Simulation summary

| Formula | Symmetry | System | experiment | Method | Remark | Result |
|---|---|---|---|---|---|---|
| hexagonal Sr4Zn2AlSi5 | P-6m2 | - | - | r²SCAN | - | CIE 1976 lightness 65; a* 1; CIELAB b* (+ yellow, − blue) -6; colour coordinate C* (CIELAB) 6 |
| half-Heusler YPdBi | - | - | - | r²SCAN | - | total magnetic moment per atom 0.00 μB/atom |
| monoclinic Sc3As2Se | C2/m | atomic ordering with C2/m symmetry | - | r²SCAN | - | atomic volume 20.6 Å³ per atom |
| monoclinic Cd2Sn2As3P | C2 | - | - | GW (G₀W₀@HSE06) | - | calculated band-gap energy 0.59 eV |
| tetragonal LaBi2O4Te | P4/mmm | - | - | r²SCAN | - | optical absorption per unit volume of a small spherical particle in water between 400 and 700 nm 3.5 μm²/μm³; optical absorption per unit volume of a small spherical particle in water between 700 and 1350 nm 17 μm²/μm³ |
| L12 Ni3In | - | (111)-oriented surface, Ni3In-terminated, with Ni3In beneath | - | r²SCAN | - | surface energy σ 1.44 J/m2 |
| monoclinic Cs2K3TlCl6 | C2/m | - | - | r²SCAN shifted to the HSE06 gap+SOC | - | RI (long-wavelength limit) 1.65; high-frequency relative permittivity 2.74; n(589 nm) 1.68; birefringence in the long-wavelength limit 0.011; birefringence value (Δn) at λ = 589 nm 0.013; Abbe number 32 |
| orthorhombic Ba2Sn | Pnma | - | - | r²SCAN | may be too low, without LO-TO splitting | upper limit of the phonon spectrum 121 cm⁻¹ |
| η-AuSn4 | Ccce | relaxed from Ccce | AuSn4 (Aea2): formation enthalpy = -39.5 kJ/mol (by solution calorimetry) | HSE | doubtful: it includes the strain energy of another functional's geometry | enthalpy of formation 0.00 eV atom⁻¹ |
| monoclinic Sc3PdGa3 | C2/m | - | - | r²SCAN | - | imaginary part of the interband dielectric function averaged over 800–2500 nm 39.7; volume-normalized absorption cross-section of a small spherical particle in water, averaged over λ = 700–1350 nm 5.9 μm² per μm³; volume-normalized absorption cross-section of a small spherical particle in water, averaged over λ = 400–700 nm 21.8 μm² per μm³ |
| ScRe2 | P63/mmc | - | - | r²SCAN | - | room-temperature resistivity 38.0 uOhm cm |
| trigonal Nd2O2S | P-3m1 | - | - | r²SCAN | - | avg. Bader vol. (Nd) 17.5 Å³; avg. Bader vol. (O) 15.0 Å³; avg. Bader vol. (S) 28.4 Å³ |
| RhAg7 | Fm-3m | - | - | HSE | - | enthalpy of formation 0.09 eV atom⁻¹ |
| I41/amd Sn(110) on Fm-3m PbSe(110) | - | - | - | r²SCAN+rVV10 | - | shortest interatomic distance across the interface 2.72 Å |
| InAs | P63/mmc | - | - | HSE | - | DOS within ~0.2 eV of EF 0.290 states/eV per atom; ⟨vF⟩ 8.864 10⁵ m/s |
| MgGa2SiAs4 | I-42m | P on Si's site | - | HSE | - | trap level Et − Ev (+/0) 1.54 eV; donor ionization energy (+/0) 0.01 eV |